DFT results

When MgMnO$_2$ (magnesium manganese oxide) (R$\bar{3}$m) (600 K) is calculated with r2SCAN+U, the lattice thermal conductivity (a) is 6.9 W/(m K), the lattice thermal conductivity (b) is 6.9 W/(m K) and the lattice thermal conductivity (c) is 5.7 W/(m K).

We ran r2SCAN+rVV10 on InP$_2$S$_6$ (R3) (600 K) (remark: metallic, and in good metals electrons carry most of the heat; the lattice part leaves out scattering by electrons, so may be too high) and found that its lattice thermal conductivity is 1.2 W/(m K), its isotopically pure lattice thermal conductivity is 1.2 W/(m K), its lattice thermal conductivity in 100 nm grains is 0.99 W/(m K), its lattice thermal diffusivity is 0.71 mm²/s, its isochoric heat capacity is 1.75 MJ/(m³ K) and its heat capacity weighted anharmonic linewidth percent of frequency is 5.6.

We ran DFT (r2SCAN) on lanthanum orthoantimonate (LaSbO$_4$) (C2/c) (600 K) and found that its lattice thermal conductivity (a) is 4.3 W/(m K), its lattice thermal conductivity (b) is 3.1 W/(m K) and its lattice thermal conductivity (c) is 4.3 W/(m K).

When orthorhombic palladium diselenide (Pbca) (600 K) is calculated with r2SCAN+rVV10, the lattice thermal conductivity is 4.0 W/(m K), the isotopically pure lattice thermal conductivity is 4.1 W/(m K), the lattice thermal conductivity in 100 nm grains is 3.1 W/(m K), the lattice thermal diffusivity is 2.2 mm²/s, the isochoric heat capacity is 1.87 MJ/(m³ K) and the heat capacity weighted anharmonic linewidth percent of frequency is 2.1.

We ran r2SCAN+rVV10 on manganese phosphorus trisulfide (MnPS$_3$) (P$\bar{3}$1m) (300 K) and found that its lattice thermal conductivity (a) is 6.5 W/(m K), its lattice thermal conductivity (b) is 6.5 W/(m K) and its lattice thermal conductivity (c) is 1.7 W/(m K). When MnPS3 (C2/m) is measured, the thermal conductivity is 6.3 W/(m K) (single crystal, in the basal plane, 300 K, time-resolved magneto-optical Kerr effect) and the thermal conductivity is 1.1 W/(m K) (single crystal, along c, 300 K, time-resolved magneto-optical Kerr effect).

When ZnAlAsS (R3m) (300 K) is calculated with DFT (r2SCAN), the lattice thermal conductivity is 18 W/(m K), the isotopically pure lattice thermal conductivity is 18 W/(m K), the lattice thermal conductivity in 100 nm grains is 7.6 W/(m K), the lattice thermal diffusivity is 10 mm²/s, the isochoric heat capacity is 1.73 MJ/(m³ K) and the heat capacity weighted anharmonic linewidth percent of frequency is 0.99.

When thorium oxysulfide (ThOS) (P4/nmm) (300 K) is calculated with DFT (r2SCAN), the lattice thermal conductivity (a) is 12 W/(m K), the lattice thermal conductivity (b) is 12 W/(m K) and the lattice thermal conductivity (c) is 6.8 W/(m K).

We ran DFT (r2SCAN) on BaCu2(AsO4)2 (P21/c) (at 300 K) and found that its lattice thermal conductivity (a) is 1.7 W/(m K), its lattice thermal conductivity (b) is 0.96 W/(m K) and its lattice thermal conductivity (c) is 1.4 W/(m K).

When AgGa$_5$S$_8$ (silver gallium sulfide) (P$\bar{4}$2m) (600 K) is calculated with DFT (r2SCAN), the lattice thermal conductivity (a) is 2.3 W/(m K), the lattice thermal conductivity (b) is 2.3 W/(m K) and the lattice thermal conductivity (c) is 0.66 W/(m K).

We ran r2SCAN+rVV10 on palladium disulfide (PdS$_2$) (C2/m) (300 K) and found that its lattice thermal conductivity is 17 W/(m K), its isotopically pure lattice thermal conductivity is 17 W/(m K), its lattice thermal conductivity in 100 nm grains is 11 W/(m K), its lattice thermal diffusivity is 8.6 mm²/s, its isochoric heat capacity is 1.95 MJ/(m³ K) and its heat capacity weighted anharmonic linewidth percent of frequency is 0.81.

When ordered In$_{0.25}$Al$_{0.75}$N (Cm) (300 K) is calculated with DFT (r2SCAN), the lattice thermal conductivity is 85 W/(m K), the isotopically pure lattice thermal conductivity is 86 W/(m K), the lattice thermal conductivity in 100 nm grains is 30 W/(m K), the lattice thermal diffusivity is 37 mm²/s, the isochoric heat capacity is 2.33 MJ/(m³ K) and the heat capacity weighted anharmonic linewidth percent of frequency is 0.30.

When sodium tetrafluoroberyllate (Na$_2$BeF$_4$) (P2$_1$/c) (300 K) is calculated with DFT (r2SCAN), the lattice thermal conductivity (a) is 1.5 W/(m K), the lattice thermal conductivity (b) is 1.2 W/(m K) and the lattice thermal conductivity (c) is 1.4 W/(m K).